DFT results

Within DFT-LDA, rhombohedral IrBaF6 in R-3m, no. 166 (remark: without LO-TO splitting) is found to have a highest zone-center phonon of 652 cm-1.
2H-CuAlO2 in P63/mmc (-4.5% uniaxial strain along [1-100]) was studied in r2SCAN meta-GGA (remark: without LO-TO splitting), where its highest zone-center phonon equals 889 cm-1. When unstrained CuAlO2 (delafossite, R-3m) is measured, the highest zone-centre phonon is 767 cm⁻¹ (powder, Raman spectroscopy).
trigonal TaSi2C3 in P3m1, no. 156 (-1% strain applied along the [0001] axis) was studied in HSE06 hybrid DFT (remark: without LO-TO splitting), where its highest zone-center phonon equals 832 cm-1.
Within HSE06 hybrid DFT, cubic NaSrBa2 in F-43m, no. 216 (remark: without LO-TO splitting) is found to have a highest zone-center phonon of 94 cm-1.
cubic TaAlO4 in F-43m, no. 216 (lattice parameters set to GaTaO4 values) was studied in GGA-PBEsol (remark: without LO-TO splitting), where its highest zone-center phonon equals 972 cm-1.
triclinic ordered KInSi0.5Ge1.5O6 in P1, no. 1 was studied in r2SCAN meta-GGA (remark: without LO-TO splitting), where its highest zone-center phonon equals 982 cm-1.
rhombohedral ordered Ga0.75Al0.25P0.25As0.75 in R3m, no. 160 ((11-20) in-plane biaxial strain of +2.4%) was studied in PET-OMAD-S (machine-learned potential) (remark: without LO-TO splitting), where its highest zone-center phonon equals 353 cm-1.
Within r2SCAN meta-GGA, trigonal PdCsO6Br in P312, no. 149 (remark: without LO-TO splitting) is found to have a highest zone-center phonon of 664 cm-1.
hexagonal TiAlSiN in P63mc, no. 186 was studied in GGA-PBEsol (remark: without LO-TO splitting), where its highest zone-center phonon equals 540 cm-1.
Within r2SCAN meta-GGA, cubic AlZrSr2O6 in Fm-3m, no. 225 (remark: without LO-TO splitting) is found to have a highest zone-center phonon of 799 cm-1.
orthorhombic Ir2NbScSb2 in Pmn21, no. 31 was studied in r2SCAN meta-GGA (remark: without LO-TO splitting), where its highest zone-center phonon equals 274 cm-1.
Within r2SCAN meta-GGA, orthorhombic CoNbGe in Pnma, no. 62 (remark: without LO-TO splitting) is found to have a highest zone-center phonon of 318 cm-1.
Within SevenNet-0 (machine-learned potential), orthorhombic Al5NiPtBa in Imm2, no. 44 (remark: without LO-TO splitting) is found to have a highest zone-center phonon of 412 cm-1.
Ca2Ir3Pb in R-3m was studied in MACE-MPA-0 (machine-learned potential) (remark: without LO-TO splitting), where its highest zone-center phonon equals 192 cm-1.
Within MACE-MPA-0 (machine-learned potential), tetragonal GaSrN in P4/nmm, no. 129 (-3% strain along the [100] axis, no transverse cell relaxation) (remark: without LO-TO splitting) is found to have a highest zone-center phonon of 610 cm-1.
monoclinic ordered Ta0.5Nb0.5As0.5P0.5 in Pc, no. 7 (under biaxial strain of +1.5% in the (010) plane, other dimensions fixed) was studied in r2SCAN meta-GGA (remark: without LO-TO splitting), where its highest zone-center phonon equals 359 cm-1.